Computed values

Experiment gives Li2SO4 (P21/c) a volume of 11.70 Å³/atom (diffraction). We ran DFT (r2SCAN) on Li2SO4 (space group Fd-3m) and found that its volume is 8.8 Å^3/atom.

When trigonal Ru2ZnO6 (space group P321, No. 150) is calculated with DFT (r2SCAN), the volume is 10.2 Å^3/atom.

We ran MACE-MPA-0 (machine-learned potential) on LuCu7O12 (space group Im-3) and found that its volume is 9.8 Å^3/atom.

When stannite-type SnCdCu2S4 (under uniaxial strain of +1.2% in the [100] direction) is calculated with PET-MAD-S 1.6 (machine-learned potential), the volume is 21.3 Å^3/atom.

When tetragonal ZnHfAsN (space group P4/nmm, No. 129) is calculated with DFT (r2SCAN), the volume is 16.1 Å^3/atom.

When tetragonal AlW2V3 (space group P4/mmm, No. 123) is calculated with DFT (r2SCAN), the volume is 14.4 Å^3/atom.

We ran hybrid DFT (HSE06) on Hg2Zn2S3Se (space group R3m) and found that its volume is 23.7 Å^3/atom.

When trigonal Cu9Au2Ga (space group P-3m1, No. 164) is calculated with DFT (r2SCAN), the volume is 12.8 Å^3/atom.

When tetragonal InFrO2 (space group I-42d, No. 122) (under uniaxial strain of +1% in the [100] direction) is calculated with DFT (PBEsol), the volume is 21.3 Å^3/atom.

When orthorhombic GaVSi (space group Cmcm, No. 63) is calculated with r²SCAN+D4, the volume is 13.4 Å^3/atom.

We ran DFT (r2SCAN) on orthorhombic AgNi2Ca6 (space group Immm, No. 71) and found that its volume is 28.2 Å^3/atom.

When SrGeBr6 (space group R-3m) is calculated with DFT (PBEsol), the volume is 35.7 Å^3/atom.

We ran DFT (r2SCAN) on triclinic Ta8Ti7LaC16 (space group P-1, No. 2) and found that its volume is 11.2 Å^3/atom.

When orthorhombic Nb2CN (space group Amm2, No. 38) is calculated with DFT (r2SCAN), the volume is 11.9 Å^3/atom.

When orthorhombic RuAsP (space group Pmn21, No. 31) is calculated with DFT (r2SCAN), the volume is 15.7 Å^3/atom.

When tetragonal CoMnScC2 (space group I-4m2, No. 119) is calculated with DFT (r2SCAN), the volume is 10.3 Å^3/atom.

In experiments on GaCd2AgS4 (Pmn21), the volume is 23.30 Å³/atom (293 K, diffraction). We ran hybrid DFT (HSE06) on wurtz-stannite GaCd2AgS4 and found that its volume is 23.7 Å^3/atom.

We ran r²SCAN+rVV10 on rhombohedral CsCmSe2 (space group R-3m, No. 166) and found that its volume is 33.3 Å^3/atom.

When tetragonal Au2YSi2 (space group P4/nmm, No. 129) is calculated with DFT (r2SCAN), the volume is 18.6 Å^3/atom.

We ran PET-OMAD-S (machine-learned potential) on rhombohedral GaIn3PAs3 (space group R3m, No. 160) and found that its volume is 26.2 Å^3/atom.

When monoclinic BeLi2GeS4 (space group Pc, No. 7) is calculated with DFT (r2SCAN), the volume is 18.5 Å^3/atom.

We ran DFT (LDA) on orthorhombic Pb3Ge5 (space group Amm2, No. 38) ((010)-plane biaxial strain: +2.25%) and found that its volume is 28.1 Å^3/atom.

We ran r²SCAN+D3(BJ) on monoclinic In2SeSH2 (space group Pm, No. 6) (m/n superlattice, m = 2, n = 2) and found that its volume is 23.3 Å^3/atom.

When Ti2Ta2SiB6 (space group P-6m2) is calculated with DFT (r2SCAN), the volume is 10.0 Å^3/atom.